Formula & Space group & Theory & Remark & Result & experiment \\
\hline
Cs$_{3}$Fe$_{2}$Cl$_{9}$ & P$\bar{3}$m1, #164 & r2SCAN+U+rVV10 & - & maximum magnetic moment on an individual atom 3.98 μB; J$_{s}$ 0.00 T; min(E$_{non}$-FM) − E$_{FM}$ -64 meV per magnetic atom & Cs3Fe2Cl9 (P63/mmc): ordered moment 4.23 μB (for Fe, at 1.6 K, by neutron diffraction, on a powder) \\
CrSeBr & I4$_{1}$md, #109 & GGA-PBE & - & maximum magnetic moment on an individual atom 2.88 μB; J$_{s}$ 0.49 T; min(E$_{non}$-FM) − E$_{FM}$ 36.9 meV per magnetic atom & - \\
Mn7CoGa2 & Pmn21 & r²SCAN & - & maximum magnetic moment on an individual atom 3.79 μB; J$_{s}$ 0.00 T; magnitude of the spin polarisation P at the Fermi energy 0.0 %; min(E$_{non}$-FM) − E$_{FM}$ -112 meV per magnetic atom & - \\
ZnHfZrN$_{3}$ & R3m, #160 & r²SCAN & the magnetic order is undecided & maximum magnetic moment on an individual atom 0.28 μB; J$_{s}$ 0.14 T; magnitude of the spin polarisation P at the Fermi energy 60 %; min(E$_{non}$-FM) − E$_{FM}$ 3 meV per magnetic atom & - \\
CuCdO$_{2}$ & C2, #5 & r²SCAN & - & maximum magnetic moment on an individual atom 0.53 μB; J$_{s}$ 0.00 T; min(E$_{non}$-FM) − E$_{FM}$ -98.5 meV per magnetic atom & - \\
LiTiSi$_{2}$O$_{6}$ & C2/c, #15 & r²SCAN & - & maximum magnetic moment on an individual atom 0.68 μB; J$_{s}$ 0.11 T & - \\
KBaFeO$_{2}$ & P4/nmm, #129 & r²SCAN & the magnetic order is undecided & maximum magnetic moment on an individual atom 2.39 μB; J$_{s}$ 0.34 T; magnitude of the spin polarisation P at the Fermi energy 100 %; min(E$_{non}$-FM) − E$_{FM}$ 0.0 meV per magnetic atom & - \\
Ba$_{4}$CaTl$_{2}$Sb & I4/mcm, #140 & r2SCAN+rVV10 & - & maximum magnetic moment on an individual atom 0.14 μB; J$_{s}$ 0.04 T; magnitude of the spin polarisation P at the Fermi energy 99 %; min(E$_{non}$-FM) − E$_{FM}$ 61.4 meV per magnetic atom & - \\
MnBr & C2/m, #12 & r2SCAN+U & - & maximum magnetic moment on an individual atom 4.52 μB; J$_{s}$ 0.00 T & - \\
Cs$_{2}$NaCeBr$_{6}$ double perovskite & - & r²SCAN & - & maximum magnetic moment on an individual atom 1.01 μB; J$_{s}$ 0.03 T; min(E$_{non}$-FM) − E$_{FM}$ 0.0 meV per magnetic atom & - \\
CrMo$_{3}$N$_{4}$ & Pm, #6 & r²SCAN & - & maximum magnetic moment on an individual atom 1.78 μB; J$_{s}$ 0.00 T; magnitude of the spin polarisation P at the Fermi energy 0.0 %; min(E$_{non}$-FM) − E$_{FM}$ -65.9 meV per magnetic atom & - \\
FeCoP & Pnma & r²SCAN & - & maximum magnetic moment on an individual atom 2.16 μB; J$_{s}$ 0.78 T; magnitude of the spin polarisation P at the Fermi energy 42 %; min(E$_{non}$-FM) − E$_{FM}$ 33 meV per magnetic atom & - \\
ThMn$_{2}$B$_{2}$ & I4/mmm, #139 & r²SCAN & - & maximum magnetic moment on an individual atom 2.08 μB; J$_{s}$ 0.66 T; magnitude of the spin polarisation P at the Fermi energy 50 %; min(E$_{non}$-FM) − E$_{FM}$ 6 meV per magnetic atom & - \\
Gd$_{2}$Au$_{2}$In & P4/mbm, #127 & r²SCAN & the magnetic order is undecided & maximum magnetic moment on an individual atom 7.11 μB; J$_{s}$ 1.44 T; magnitude of the spin polarisation P at the Fermi energy 19 %; min(E$_{non}$-FM) − E$_{FM}$ 3 meV per magnetic atom & - \\
RbCr$_{2}$NTe$_{2}$ & Pmm2, #25 & r2SCAN+rVV10 & - & maximum magnetic moment on an individual atom 2.54 μB; J$_{s}$ 0.00 T; min(E$_{non}$-FM) − E$_{FM}$ -40 meV per magnetic atom & - \\
LiMn(CO$_{3}$)$_{2}$ & P$\bar{1}$, #2 & r2SCAN+U & the magnetic order is undecided & maximum magnetic moment on an individual atom 3.44 μB; J$_{s}$ 0.00 T; min(E$_{non}$-FM) − E$_{FM}$ -7 meV per magnetic atom & - \\
ordered Fe$_{2}$Ga$_{0.75}$Al$_{0.25}$ & Immm, #71 & r²SCAN & - & maximum magnetic moment on an individual atom 2.78 μB; J$_{s}$ 1.55 T; magnitude of the spin polarisation P at the Fermi energy 43 %; min(E$_{non}$-FM) − E$_{FM}$ 45.3 meV per magnetic atom & - \\
Na$_{2}$CaCu$_{3}$O$_{6}$ & P$\bar{1}$, #2 & r²SCAN & - & maximum magnetic moment on an individual atom 0.58 μB; J$_{s}$ 0.00 T; min(E$_{non}$-FM) − E$_{FM}$ -3 meV per magnetic atom & - \\
Li$_{2}$NbV$_{3}$O$_{8}$ & P4$_{3}$32, #212 & r2SCAN+U & the magnetic order is undecided & maximum magnetic moment on an individual atom 1.51 μB; J$_{s}$ 0.47 T & - \\
NiOsO$_{4}$ & Cmcm, #63 & r²SCAN & - & maximum magnetic moment on an individual atom 1.42 μB; J$_{s}$ 0.00 T & - \\
beta-FeB & - & r²SCAN & - & maximum magnetic moment on an individual atom 2.19 μB; J$_{s}$ 0.00 T; magnitude of the spin polarisation P at the Fermi energy 0.0 %; min(E$_{non}$-FM) − E$_{FM}$ -11 meV per magnetic atom & ordered moment 1.1 μB (for Fe, 4 K, magnetisation), saturation moment per atom 0.55 μB (beta-FeB type, 4 K, magnetometry) \\
KFeTeO$_{6}$ & Imma, #74 & r2SCAN+rVV10 & - & maximum magnetic moment on an individual atom 2.23 μB; J$_{s}$ 0.00 T; min(E$_{non}$-FM) − E$_{FM}$ -3 meV per magnetic atom & - \\
L21 Fe$_{2}$TiAl & - & r²SCAN & - & maximum magnetic moment on an individual atom 1.88 μB; J$_{s}$ 0.27 T; magnitude of the spin polarisation P at the Fermi energy 67 %; min(E$_{non}$-FM) − E$_{FM}$ 43 meV per magnetic atom & Fe2TiAl (phase not stated): saturation moment per atom 0.0275 μB (4.2 K) \\
MnFeCoNi & F$\bar{4}$3m, #216 & r²SCAN & - & maximum magnetic moment on an individual atom 3.61 μB; J$_{s}$ 2.35 T; magnitude of the spin polarisation P at the Fermi energy 48 %; min(E$_{non}$-FM) − E$_{FM}$ 196 meV per magnetic atom & MnFeCoNi (fcc, Fm-3m): saturation moment per atom 0.19 μB (as-cast, not at 0 K) \\